Computed values

When K2HBO2 in No. 36 is calculated with r2SCAN, the formation energy is -1.70 eV per atom.
We ran r2SCAN+rVV10 on BaFeC in No. 129 and found that its formation energy is 0.10 eV per atom.
We ran r2SCAN on KBaSr2Bi4O12 in P1 and found that its formation energy is -1.81 eV per atom.
We ran r2SCAN+rVV10 on K2ReS4 in No. 11 and found that its formation energy is -0.91 eV per atom.
When hexagonal lanthanum oxysulfide in No. 164 is calculated with revPBE, the formation energy is -3.04 eV per atom. When it is measured, the formation enthalpy is -1724 kJ/mol, or -3.573 eV/atom (powder, average of compiled experimental values).
When TiNiAl2 in No. 123 is calculated with r2SCAN, the formation energy is -0.49 eV per atom.
When SrAgPaS4 in Imma is calculated with r2SCAN+rVV10, the formation energy is -1.61 eV per atom.
When W5Fe in No. 123 is calculated with PBEsol, the formation energy is 0.09 eV per atom.